Simulation summary

Q: What does PBEsol+DMFT give for TaNbN (P31m)?
A: The electronic specific heat coefficient Cel/T is 2.784 mJ/(mol K²).

Task: estimate the r2SCAN, harmonic result for Li2SiO3 (lithium metasilicate) (Cmc21).
Answer: ω_upper/ω_lower of the lowest phonon gap (r2SCAN, 1 if none) 1.11, zero-point energy (r2SCAN) 90.8 meV atom⁻¹ and r2SCAN phonon entropy Sph(298 K) 78.0 J/(mol K)
Experiment gives it a standard entropy of 79.8 J/(mol K) (298.15 K, evaluated compilation).